With r²SCAN, we obtain for orthorhombic Zr13Bi3 (space group Amm2) a formation energy per atom of -0.17 eV per atom. Calculations on monoclinic Ag3VO4 with r²SCAN yield a formation energy per atom of -1.24 eV per atom. With PET-OMAD-S (machine-learned potential), we obtain for hexagonal SrGa2 (space group P6/mmm) a formation energy per atom of -0.51 eV per atom. Calculations on hexagonal Ca3MnGa3Ge2 (space group P-62m) with r²SCAN yield a formation energy per atom of -0.51 eV per atom. With r²SCAN, we obtain for rhombohedral TbAl3 (space group R-3m) a formation energy per atom of -0.48 eV per atom. With PBEsol, we obtain for monoclinic SrPbZnO2ICl (space group Cm) a formation energy per atom of -1.70 eV per atom. With PBEsol, we obtain for tetragonal Cs2CrF4 (space group I4/mmm) (remark: not the ground state) a formation energy per atom of -2.50 eV per atom. With r²SCAN, we obtain for Sr3Nb2O7 (space group Cmcm) a formation energy per atom of -3.07 eV per atom. With r2SCANh, we obtain for monoclinic ZrS3 (space group P21/m) a formation energy per atom of -1.45 eV per atom. In the lab, ZrS3 (P21/m) shows a formation enthalpy of -619.8 kJ/mol (powder, assessed value from Chemical Thermodynamics of Zirconium). Calculations on triclinic CeB2O4Cl (space group P-1) with r2SCAN+U yield a formation energy per atom of -3.01 eV per atom. Calculations on trigonal Ir2Ga3 (space group P-3m1) with LAK (remark: doubtful: it includes the strain energy of another functional's geometry) yield a formation energy per atom of -0.46 eV per atom. Calculations on orthorhombic Y6Zn5Sn (space group Immm) with r²SCAN yield a formation energy per atom of -0.46 eV per atom. Calculations on Sc2AgLi (space group Cmcm) with LAK (remark: doubtful: it includes the strain energy of another functional's geometry) yield a formation energy per atom of 0.01 eV per atom. Calculations on hexagonal Ta6PtAl2 (space group P-62m) with PBEsol yield a formation energy per atom of -0.18 eV per atom. With r2SCAN+rVV10, we obtain for CuMgIn2Te4 (space group I-42m) a formation energy per atom of -0.41 eV per atom. With r²SCAN, we obtain for tetragonal NbV4Ni4P4 (space group I4/m) a formation energy per atom of -0.79 eV per atom.